Crystal, Symmetry, System, Theory, Average volume per atom [Å^3/atom], experiment
Au2Se2Y7, Imm2, -, DFT-r2SCAN, 26.4, -
Ge3Si3C2, Pmm2, at 4.5 GPa, GFN1-xTB (tight binding), 16.5, -
GaNiTa, I4mm, -, DFT-PBEsol, 13.8, -
ordered CsAgZn0.5Hg0.5Se2, C222, -, AM05, 27.4, -
NdHfAl2, Pbcm, -, DFT-r2SCAN, 23.2, -
Pb3SnTe4, P4/mmm, -, r2SCAN+rVV10, 33.6, -
Ac4Cu2Te3, C2/m, -, DFT-r2SCAN, 33.0, -
GeMnTi, P-62m, -, DFT-r2SCAN, 15.2, -
Br8Ge2InRb, P-1, -, r2SCAN+rVV10, 33.5, -
NbSbSi, P4/nmm, -, DFT-r2SCAN, 18.3, -
AcFeHfO5, C2/c, -, r2SCAN+U, 14.6, -
La6MoO12, R-3, -, DFT-r2SCAN, 16.0, -
Ga3La2Mg14, R-3m, -, DFT-r2SCAN, 22.7, -
As4Ga3In4P3, R3m, -, DFT-PBEsol, 24.6, -
RbPbVBr6, C2, -, r2SCAN+U+rVV10, 36.1, -
Eu3I8Sn, R-3m, -, r2SCAN+rVV10, 42.8, -
In3PdPt2Zn3Zr3, Imm2, at 20 GPa, vdW-DF2, 17.2, -
BiTeTh, P4/nmm, -, r2SCAN+rVV10, 31.1, -
Si3GeS6Se2, P1, -, PET-MAD-S 1.6+D3(BJ) (machine-learned potential), 26.1, -
In4SnSr, P6/mmm, -, DFT-r2SCAN, 27.8, -
cadmium tin diphosphide chalcopyrite, -, -, vdW-DF-cx, 25.2, -
Ba2RhSe6Sr, Fm-3m, -, DFT-r2SCAN, 29.9, -
spinel zinc cobaltite, -, -, revTPSS, 9.5, -
AlGe3N5, Cm, -, DFT-r2SCAN, 12.0, -
HgCd5O6, C2/m, -, DFT-r2SCAN, 13.2, -
AuCa2, Cmce, -, DFT-PBEsol, 32.7, -
CaGeK2O4, I-4, -, vdW-DF-C09, 17.0, -
beta-cadmium monouranate, -, -, DFT-r2SCAN, 14.2, volume 14.09 Å³/atom (diffraction)
ordered BeMg2Te0.5SeS1.5, Cm, -, DFT-HSE06, 22.4, -
CaCuH4Rb, P21/m, -, DFT-r2SCAN, 15.3, -
xenotime yttrium orthophosphate, -, -, r2SCAN+D3, 11.9, volume 11.87 Å³/atom (diffraction)
O6SnTa2, C2/m, -0.8% biaxial strain in the (001) plane, DFT-r2SCAN, 14.4, unstrained O6SnTa2 (Cc): volume 12.85 Å³/atom (diffraction)